rock-salt lanthanum monosulphide ((001) in-plane biaxial strain of +2%, no out-of-plane cell relaxation) was studied in WC, where its calculated band gap E_g equals 0.00 eV. When unstrained LaS (Fm-3m) is measured, the band gap is 0 eV (a metal, no gap).
monoclinic MgMnO5P (C2/c, #15) was studied in r2SCAN meta-GGA, where its maximum magnetic moment on an individual atom equals 3.32 Bohr magnetons, its saturation magnetisation μ_0M_s equals 0.00 T and its ferromagnetic stabilization energy relative to the lowest competing magnetic order equals -4 meV per magnetic atom.
orthorhombic Ag4Al5Ba2Hg (Amm2, #38) was studied in r2SCAN meta-GGA, where its G-modulus equals 37 GPa and its modulus of elasticity equals 92 GPa.
Within r2SCAN+U, rhombohedral Ba2Ce2O11U3 (R-3m, #166) is found to have a crystal density of 8.36 g cm⁻³ and an E_compound − E_competing phases of 63 meV atom⁻¹.
tetragonal CrNaS (P4/nmm, #129) was studied in r2SCAN meta-GGA, where its crystal density equals 3.28 g cm⁻³, its cohesive energy per atom equals 3.29 eV atom⁻¹ and its density of states at the Fermi level equals 0.037 per eV per atom.
Within HSE06 hybrid DFT, orthorhombic aluminium orthophosphate (C222, #21) is found to have a cell volume per atom of 22.6 A^3/atom. As measured, AlPO4 (P3121) has a volume of 12.86 Å³/atom (diffraction).
A nanosheet of S2SiTa2 was studied in rev-vdW-DF2, where its average DOS within approximately ±0.2 eV of the Fermi level equals 0.350 states/eV per atom.
KCuTiS3 (Pnma) was studied in HSE06 hybrid DFT, where its calculated band gap E_g equals 0.98 eV.
Within r2SCAN+rVV10, CsTlTeS2 (Cc) is found to have a crystal density of 5.51 g cm⁻³, an E_compound − E_competing phases of 27 meV atom⁻¹ and a cohesive energy per atom of 3.01 eV atom⁻¹.
AuReO4 (I41/a) was studied in r2SCAN meta-GGA, where its calculated band gap E_g equals 1.44 eV.
Within HSE06 hybrid DFT, orthorhombic AlGaO4Si (Pna21, #33) is found to have a calculated band gap E_g of 3.79 eV.
Within DFT (PBEsol), w-aluminium nitride (ε_biax = +3% in the (0001) plane) is found to have a harmonic mean of the directional hole effective masses of 0.623 m0, a polycrystalline shear modulus in the Voigt-Reuss-Hill approximation of 112.9 GPa, a modulus of elasticity (Hill average) of 276.6 GPa, an elastic constant C11 of 328.8 GPa and an elastic constant C12 of 96.79 GPa. In experiments on unstrained AlN (P63mc), the shear modulus is 127 GPa (ceramic, hot pressed, 1% porosity), the Young's modulus is 350 GPa (typical value) and the C11 is 410 GPa. In experiments on unstrained AlN (wurtzite, P63mc), the C12 is 140 GPa (300 K).
rhombohedral AlBN2 (R3m, #160) was studied in DFT (PBEsol), where its calculated band gap E_g equals 3.01 eV.
Within rSCAN, cubic InLi (Pm-3m, #221) (remark: doubtful: it includes the strain energy of another functional's geometry) is found to have a ΔH_f of -0.33 eV atom⁻¹.
Within PET-OMAD-S (machine-learned potential), Li2CuSn (F-43m) (remark: without LO-TO splitting) is found to have a highest phonon wavenumber at q = 0 (without LO–TO splitting) of 381 1/cm.
Heusler GaNbNi2 (Fm-3m, #225) was studied in DFT (PBEsol), where its crystal density equals 9.022 g cm⁻³, its avg. NN distance r_NN equals 2.558 angstrom, its a-axis length equals 5.907 angstrom and its mean Nb-site bond distance (CN = 8) equals 2.558 angstrom. Experimentally, it has a = 5.958 Å (Cu2MnAl type).
hexagonal AgGa2Ti (P-6m2, #187) was studied in PET-OMat-S (machine-learned potential) (remark: without LO-TO splitting), where its highest phonon wavenumber at q = 0 (without LO–TO splitting) equals 273 1/cm.
Within DFT (PBEsol), cation-initiated AlGa3As2Sb2 on GaInAs2 under +0.5% strain is found to have an absolute strain in the barrier layer of 0.157 %.
LuPd3 (Pm-3m) was studied in DFT (PBE) (remark: doubtful), where its average DOS within approximately ±0.2 eV of the Fermi level equals 0.533 states/eV per atom and its average Fermi velocity equals 4.217 10⁵ m/s.
Within LDA against the same mixture, orthorhombic tricobalt boride (Pnma, #62) (compare: mixture) is found to have an energy above the competing phase assemblage in the local-density approximation of 18 meV atom⁻¹.
Within r2SCAN+U, orthorhombic CoFr2O3 (Cmcm, #63) is found to have a calculated direct band gap of 1.77 eV.
Within HSE06 hybrid DFT, Li2ZnSiS4 (I-4) is found to have a ΔH_f of -1.14 eV atom⁻¹.
Within r2SCAN meta-GGA, tetragonal Hg4PdRh3Tl2 (I4/mcm, #140) is found to have a crystal density of 13.71 g cm⁻³, an E_compound − E_competing phases of 52 meV atom⁻¹, a cohesive energy per atom of 2.68 eV atom⁻¹ and a density of states at the Fermi level of 0.32 per eV per atom.
Within r2SCAN meta-GGA, orthorhombic Ge2La5Lu (Amm2, #38) is found to have a crystal density of 6.49 g cm⁻³, an E_compound − E_competing phases of 44 meV atom⁻¹, a cohesive energy per atom of 4.50 eV atom⁻¹ and a density of states at the Fermi level of 0.60 per eV per atom.